DFT results

With GGA-PBEsol, we obtain for rhombohedral ordered Mg0.4Hg0.2Zn0.4Te (space group R3m, #160) (at 2 GPa) (remark: without LO-TO splitting) a highest-frequency Γ mode without LO–TO splitting of 297 cm⁻¹.
Calculations on triclinic PbC4NH5S2 (space group P-1, #2) with r2SCAN meta-GGA (remark: without LO-TO splitting) yield a highest-frequency Γ mode without LO–TO splitting of 3471 cm⁻¹.
Calculations on TiNbSe4 (space group P2/m) (+2% biaxial strain in the (001) plane, other dimensions held) with r²SCAN+D3(BJ) (remark: without LO-TO splitting) yield a highest-frequency Γ mode without LO–TO splitting of 303 cm⁻¹.
With PET-OMAD-S (machine-learned potential), we obtain for trigonal Hg3Zn3Se5Te (space group P3m1, #156) (remark: without LO-TO splitting) a highest-frequency Γ mode without LO–TO splitting of 223 cm⁻¹.
Calculations on Zr6PtAg (space group Pm-3) with MACE-MPA-0 (machine-learned potential) (remark: without LO-TO splitting) yield a highest-frequency Γ mode without LO–TO splitting of 179 cm⁻¹.
With r2SCAN meta-GGA, we obtain for tetragonal NiIrZrSi2 (space group I-4m2, #119) (remark: without LO-TO splitting) a highest-frequency Γ mode without LO–TO splitting of 536 cm⁻¹.
Calculations on hexagonal HfSrSi3O9 (space group P-6c2, #188) with r2SCAN meta-GGA (remark: without LO-TO splitting) yield a highest-frequency Γ mode without LO–TO splitting of 1121 cm⁻¹.
With GGA-PBEsol, we obtain for tetragonal ordered Sr5Mg0.5Cd0.5 (space group I4/mmm, #139) (on the lattice of Ca10MgCd) (remark: without LO-TO splitting) a highest-frequency Γ mode without LO–TO splitting of 203 cm⁻¹.
With PBEsol+U, we obtain for zinc oxide (-1% biaxial strain in the (10-10) plane) (remark: without LO-TO splitting) a highest-frequency Γ mode without LO–TO splitting of 561 cm⁻¹. Experiment gives unstrained ZnO (P63mc) a highest zone-centre phonon of 551.7 cm⁻¹ (single crystal, 10 K, inelastic neutron scattering).
With GGA-PBEsol, we obtain for Au2ZnSiSe4 (space group I-4) (remark: without LO-TO splitting) a highest-frequency Γ mode without LO–TO splitting of 369 cm⁻¹.
Calculations on orthorhombic TiSm2O5 with HSE06 hybrid DFT (remark: without LO-TO splitting) yield a highest-frequency Γ mode without LO–TO splitting of 871 cm⁻¹.
Calculations on orthorhombic SnSiP3 (space group Pnma, #62) with r2SCAN meta-GGA (remark: without LO-TO splitting) yield a highest-frequency Γ mode without LO–TO splitting of 483 cm⁻¹.
Calculations on monoclinic BiSbTe5 (space group Cm, #8) (-3% uniaxial strain along [010], other dimensions held) with r²SCAN+D3(BJ) (remark: without LO-TO splitting) yield a highest-frequency Γ mode without LO–TO splitting of 183 cm⁻¹.
With GGA-PBEsol, we obtain for Mo2PtAu (space group Cmmm) (remark: without LO-TO splitting) a highest-frequency Γ mode without LO–TO splitting of 200 cm⁻¹.
With r²SCAN+rVV10, we obtain for cubic VAg3Te4 (space group P-43m, #215) (remark: without LO-TO splitting) a highest-frequency Γ mode without LO–TO splitting of 258 cm⁻¹.
With GGA-PBEsol, we obtain for tetragonal ordered Mg0.4Cd0.2Zn0.4S (space group I-4m2, #119) (-1.5% biaxial strain in the (001) plane) (remark: without LO-TO splitting) a highest-frequency Γ mode without LO–TO splitting of 419 cm⁻¹.